Crystal & Space group & System & experiment & Method & Volume [Å³ per atom] \\
\hline
In₂AlGa₃As₄Sb₂ & Cm & - & - & GGA-PBEsol & 26.6 \\
Sr₃Nb₂O₇ & Cmcm & - & - & r²SCAN & 14.0 \\
Chevrel-phase NpMo₆Se₈ & - & +1.5% (0001) biaxial strain & - & MACE-MPA-0 (machine-learned potential) & 21.2 \\
CuScSn2Se5 & Cmc21 & - & - & r2SCAN+rVV10 & 24.4 \\
Re₈RuOs & Pm & - & - & r²SCAN & 14.5 \\
Cs₂CaCd₂Te₄ & C2/m & - & - & WC & 36.9 \\
YbPt2 & Fd-3m & - & volume 16.75 Å³/atom (diffraction) & PET-OMat-S (machine-learned potential) & 18.5 \\
Pb₂ZrTiO₆ & P4mm & - & - & r2SCAN+rVV10 & 13.6 \\